r²SCAN run on V4Mo2Si5 (space group Ibam) finished: mean atomic volume = 13.1 Å3/atom
EAM (force field) run on Na (space group Im-3m), (111) biaxial strain, ε = -0.75% finished: mean atomic volume = 39.1 Å3/atom [measured: unstrained Na (Im-3m): volume = 37.98 Å³/atom (78 K, diffraction)]
r²SCAN run on Cu3Ag4 (space group R-3m) finished: mean atomic volume = 15.0 Å3/atom
r²SCAN run on Ba9In3O2 (space group P-3m1) finished: mean atomic volume = 37.3 Å3/atom
r2SCAN+rVV10 run on K3Er2ScSe6 (space group C2/m) finished: mean atomic volume = 27.1 Å3/atom
r²SCAN run on Nb6VRu (space group I4/mmm) finished: mean atomic volume = 16.8 Å3/atom
r2SCAN+D4 run on Mn3Al2Si3O12 (space group Ia-3d) finished: mean atomic volume = 9.7 Å3/atom [measured: volume = 9.78 Å³/atom (156 K, diffraction)]
r2SCAN+U run on Y2FeO5 (space group Pnma) finished: mean atomic volume = 13.2 Å3/atom